Simulation summary

Crystal & Symmetry & System & Functional & Remark & Highest Γ-point phonon frequency [cm^-1] & experiment \\
\hline
TaNbPd4 & Cmmm, orthorhombic & - & DFT-PBEsol & without LO-TO splitting & 213 & - \\
pyrophanite (MnTiO3) & R-3 & - & r2SCAN+U, harmonic & without LO-TO splitting & 676 & highest zone-centre phonon = 684 cm⁻¹ (ilmenite, ceramic, 300 K, Raman spectroscopy) \\
Ti2TaNbO8 & P1 & - & r2SCAN+U & without LO-TO splitting & 809 & - \\
Cu2PbS3 & Cc, monoclinic & - & PET-OMAD-S (machine-learned potential) & without LO-TO splitting & 304 & - \\
Co3PtNi2 & P3m1, trigonal & - & DFT-r2SCAN & without LO-TO splitting & 290 & - \\
Ga4PAs2Sb & Amm2, orthorhombic & - & DFT-r2SCAN & without LO-TO splitting & 335 & - \\
CsHgZn3As3 & Pmm2, orthorhombic & - & PET-MAD-S 1.6 (machine-learned potential) & without LO-TO splitting & 206 & - \\
C4H16I4N2O2Sn & P21/c, monoclinic & - & r2SCAN+rVV10 & has imaginary modes; without LO-TO splitting & 3626 & - \\
Mg2GeZnO4 & Pmm2 & on the lattice of Mg2SnZnO4 & DFT-PBEsol & without LO-TO splitting & 552 & - \\
PbMg4SeTe4 & I4/mmm, tetragonal & P = 6 GPa & DFT-PBEsol & without LO-TO splitting & 255 & - \\
BaSr2Te3 & P-3m1, trigonal & - & PET-OMAD-S (machine-learned potential) & without LO-TO splitting & 148 & - \\
AlScGe2O7 & C2, monoclinic & - & DFT-r2SCAN & without LO-TO splitting & 949 & - \\
ZrNbAl6 & C2/m, monoclinic & - & SevenNet-l3i5 (machine-learned potential) & without LO-TO splitting & 325 & - \\
La3SnSb2 & Immm & - & AM05 & without LO-TO splitting & 145 & - \\
K3AsS3 & P213, cubic & - & r2SCAN+rVV10 & without LO-TO splitting & 366 & - \\
Al4P3As & R-3m & - & DFT-r2SCAN & without LO-TO splitting & 376 & - \\
HgCu2Bi & Pmmn, orthorhombic & - & DFT-PBEsol & without LO-TO splitting & 215 & - \\
Co4Pd & P-3m1, trigonal & - & MEAM (force field) & without LO-TO splitting & 321 & - \\
triclinic NiV2O6 & - & - & r2SCAN+U & without LO-TO splitting & 1004 & - \\
BaSrBiVO6 & R3, rhombohedral & at the lattice parameters of BaSrBiSbO6 & DFT-PBEsol & without LO-TO splitting & 738 & - \\
fluorite ZrO2 & - & - & DFT (LDA) & without LO-TO splitting & 581 & ZrO2 (monoclinic, P21/c): highest zone-centre phonon = 757 cm⁻¹ (highest Raman-active mode, Raman spectroscopy) \\
Sn3Ge2Si3 & P3m1, trigonal & - & MACE-MPA-0 (machine-learned potential) & without LO-TO splitting & 328 & - \\
VSb2O5 & Pnma, orthorhombic & - & r2SCAN+U & without LO-TO splitting & 1015 & - \\
CuInSSe & I212121, orthorhombic & -2.25% uniaxial deformation along [001], cell otherwise fixed & DFT-PBEsol & without LO-TO splitting & 309 & - \\
KRbNaInF6 & F-43m & - & SevenNet-l3i5 (machine-learned potential) & without LO-TO splitting & 485 & - \\
Ga2Si2O7 & C2/m, monoclinic & - & SevenNet-l3i5 (machine-learned potential) & without LO-TO splitting & 1191 & - \\
V2Tl & I4/mmm & on the lattice of Nb2Tl & DFT-PBEsol & without LO-TO splitting & 223 & - \\
Sc3TiBi2P2 & P3m1, trigonal & - & DFT-r2SCAN & without LO-TO splitting & 343 & - \\
GeSi7 & Cm, monoclinic & under biaxial strain of -2.4% in the (001) plane & DFT-HSE06 & without LO-TO splitting & 541 & - \\
Fr2BaCl4 & I4/mmm, tetragonal & at the lattice parameters of Fr2PbCl4 & DFT-PBEsol & without LO-TO splitting & 302 & - \\
Ti2Co3Zn & R-3m, rhombohedral & - & DFT-PBEsol & without LO-TO splitting & 418 & - \\
KHgBiF6 & P-6, hexagonal & - & DFT-PBEsol & without LO-TO splitting & 390 & - \\